Computed values

Within DFT (r2SCAN), TiSnGeO6 (space group P-31c, No. 163) is found to have a formation enthalpy of -2.27 eV atom⁻¹. YZrP2 (space group R-3m, No. 166) was studied in RPA@r2SCAN, where its formation enthalpy equals -1.65 eV atom⁻¹. When Pd2Ga (Pnma) is measured, the formation enthalpy is -193 kJ/mol (by high-temperature direct synthesis calorimetry). Within r2SCAN+rVV10, Pd2Ga (space group Pnma, No. 62) is found to have a formation enthalpy of -0.66 eV atom⁻¹. Experiment gives HgSO4 (Pmn21) a formation enthalpy of -1.2164 eV/atom (298 K). Within rVV10, HgSO4 (space group Pmn21, No. 31) is found to have a formation enthalpy of -1.06 eV atom⁻¹.